Computed values

At the PBEsol+U level, cubic barium plutonate shows a volume of 17 Å³ per atom. As measured, BaPuO3 (Pnma) has a volume of 16.84 Å³/atom (diffraction).
According to r2SCAN meta-GGA, GaMg₂ (P6̄2m) has a colour CIELAB (L*) of 90, a colour CIELAB (a*) of 0.00, a colour CIELAB (b*) of -2 and a colour CIELAB (C*) of 2.